{"compound": "Y2TiPt3Si4", "space_group": "P-4m2, tetragonal", "method": "r2SCAN", "remark": "metallic, and in good metals electrons carry most of the heat", "Pugh's ratio B/G": 2.67, "longitudinal sound velocity [km s⁻¹]": 5.12, "shear-wave speed cs [km s⁻¹]": 2.56, "average speed of sound [km s⁻¹]": 2.87, "Debye characteristic temperature [K]": 330, "lower limit of lattice thermal conductivity [W/m-K]": 0.85}
{"compound": "Ba7Th(BO3)6", "space_group": "R-3, rhombohedral", "method": "r2SCAN", "B0 [GPa]": 40}
{"compound": "In3Ga8", "space_group": "Immm, orthorhombic", "method": "r2SCAN", "N(EF) [per eV per atom]": 0.35}
{"compound": "inverse Heusler Fe2RuSi", "experiment": "Fe2RuSi (Fm-3m): saturation moment per atom = 1.218 μB (saturation magnetization at 5 K)", "method": "r2SCAN", "saturation magnetic polarisation Js [T]": 1.27, "electron spin polarisation at εF [%]": -44}
{"compound": "C12H15F3N4O2Sn", "space_group": "P-1", "method": "r2SCAN+rVV10", "volume per atom [A^3/atom]": 9}
{"compound": "Cd2As3I", "space_group": "C2/c, monoclinic", "method": "r2SCAN+rVV10", "4d orbital population per Cd atom (occupied states)": 10, "centre of gravity of the occupied Cd 4d states with respect to the top of the valence band [eV]": -8.50, "4s orbital population per As atom (occupied states)": 1.7, "centre of gravity of the occupied As 4s states with respect to the top of the valence band [eV]": -10.65, "4p orbital population per As atom (occupied states)": 3.7, "5p orbital population per I atom (occupied states)": 5.6}
{"compound": "Ta2Co", "space_group": "I4/mcm", "method": "PBEsol + SOC", "resistivity ρ at 300 K [μΩ cm]": 52}
{"compound": "Ti3Pd2Al3", "space_group": "Immm, orthorhombic", "method": "r2SCAN", "saturation magnetic polarisation Js [T]": 0.19, "electron spin polarisation at εF [%]": 2}
{"compound": "ScGa3N4", "space_group": "Cm, monoclinic", "system": "N_{i}", "method": "r2SCAN with HSE06 band edges", "no. of unpaired e⁻ (charge +2)": 1, "no. of unpaired e⁻ (charge +1)": 0.00, "no. of unpaired e⁻ (charge 0)": 1, "no. of unpaired e⁻ (charge -1)": 0.00}
{"compound": "RuAsTe", "space_group": "P21/c, monoclinic", "method": "ensemble Monte Carlo (on r2SCAN's valleys corrected by HSE06)", "electron drift velocity at 100 kV/cm [10⁷ cm/s]": 0.64}
{"compound": "La3Pd3Ge", "space_group": "Imm2, orthorhombic", "method": "r2SCAN", "single-crystal elastic constant C44 [GPa]": 22.7, "single-crystal elastic constant C55 [GPa]": 14.0, "single-crystal elastic constant C66 [GPa]": 18.6}
{"compound": "Pb4O2SBr2", "space_group": "C2/m, monoclinic", "system": "2D form, 2 layers thick", "method": "r2SCAN+rVV10", "hole effective mass (harmonic mean over directions) [m0]": 1.087}